Computed values

Within HSE06, PaNF (space group R$\bar{3}$m) is found to have a theoretical least direct gap of 0.65 eV.
K$_{2}$TlInI$_{4}$ (space group P2/m) was studied in HSE06, where its theoretical least direct gap equals 3.28 eV, its theoretical band gap with spin-orbit coupling equals 3.07 eV and its theoretical least direct gap with spin-orbit coupling equals 3.07 eV.
Pb$_{3}$Bi$_{2}$Se$_{2}$S$_{4}$ (space group R$\bar{3}$m) was studied in HSE06, where its theoretical least direct gap equals 0.87 eV, its theoretical band gap with spin-orbit coupling equals 0.29 eV and its theoretical least direct gap with spin-orbit coupling equals 0.29 eV.
ZrW2O8 (space group P213) was studied in rVV10, where its theoretical least direct gap equals 3.65 eV. In experiments on ZrW2O8 (P213), the band gap is 4.0 eV.
monoclinic GeO$_{2}$ (space group P2$_{1}$/c) was studied in HSE06, where its theoretical least direct gap equals 4.07 eV and its theoretical band gap with spin-orbit coupling equals 4.07 eV. In experiments on GeO2 (amorphous), the optical gap is 5.6 eV (absorption edge, fused glass). In experiments on GeO2 (rutile, P42/mnm), the band gap is 4.68 eV (10 K, optical absorption).
Within HSE06, Ba$_{2}$Sr$_{2}$Bi$_{2}$S (space group I4/mmm) is found to have a theoretical least direct gap of 1.17 eV and a theoretical band gap with spin-orbit coupling of 0.59 eV.
C$_{9}$H$_{6}$O$_{7}$Sr (space group P$\bar{1}$) was studied in HSE06, where its theoretical least direct gap equals 4.30 eV and its theoretical band gap with spin-orbit coupling equals 4.30 eV.
Within optB86b-vdW, LiBiO$_{2}$ (space group Cc) is found to have a theoretical least direct gap of 2.29 eV.
Within HSE06, Mg4PoSe3 (space group P-6m2) is found to have a theoretical least direct gap of 1.00 eV.
Bi$_{5}$Zr$_{2}$O$_{12}$ (space group C2/m) was studied in HSE06, where its theoretical least direct gap equals 1.42 eV.
(HNO$_{3}$)(XeF$_{2}$) (space group Pnma) was studied in r²SCAN+rVV10, where its theoretical least direct gap equals 3.31 eV and its theoretical band gap with spin-orbit coupling equals 3.28 eV.
Within HSE06, NiF$_{3}$ (space group R$\bar{3}$) is found to have a theoretical least direct gap of 2.78 eV.
Within HSE06, ordered CuMgHg$_{1.5}$Cd$_{0.5}$GaTe$_{5}$ (space group C2) is found to have a theoretical least direct gap of 1.16 eV.
wurtzite InSb (space group P6$_{3}$mc) was studied in r²SCAN+rVV10, where its theoretical least direct gap equals 0.13 eV and its theoretical band gap with spin-orbit coupling equals 0.00 eV. Experimentally, InSb (sphalerite, F-43m) has a band gap of 0.17 eV (300 K, direct) and a band gap of 0.18 eV (at Γ).
LiTcO$_{2}$F$_{4}$ (space group P$\bar{4}$2$_{1}$m) was studied in HSE06, where its theoretical least direct gap equals 4.23 eV and its theoretical band gap with spin-orbit coupling equals 4.17 eV.
rynersonite (CaTa$_{2}$O$_{6}$) was studied in HSE06, where its theoretical least direct gap equals 5.15 eV.
Within HSE06, Cs$_{2}$Ti$_{2}$O$_{5}$ (space group C2/m) is found to have a theoretical least direct gap of 5.17 eV and a theoretical band gap with spin-orbit coupling of 5.17 eV.
Cs2PdO2 (space group I4/mmm) was studied in HSE06, where its theoretical least direct gap equals 2.09 eV.
Within HSE06, suolunite (Ca$_{2}$Si$_{2}$O$_{5}$(OH)$_{2}$·H$_{2}$O) (space group Fdd2) is found to have a theoretical least direct gap of 7.07 eV.
HgP2H4 (space group Cc) was studied in r2SCAN, where its theoretical least direct gap equals 2.89 eV and its theoretical band gap with spin-orbit coupling equals 2.71 eV.
Within HSE06, SiSCl (space group P$\bar{1}$) is found to have a theoretical least direct gap of 4.24 eV and a theoretical band gap with spin-orbit coupling of 3.39 eV.
LiCe$_{2}$Cl$_{6}$ (space group P2$_{1}$/c) was studied in HSE06, where its theoretical least direct gap equals 0.25 eV.
RbMnPO$_{4}$ (space group P2$_{1}$) was studied in r²SCAN+U, where its theoretical least direct gap equals 3.55 eV.
Within HSE06, MoSi$_{2}$O$_{6}$ (space group C2/c) is found to have a theoretical least direct gap of 1.84 eV.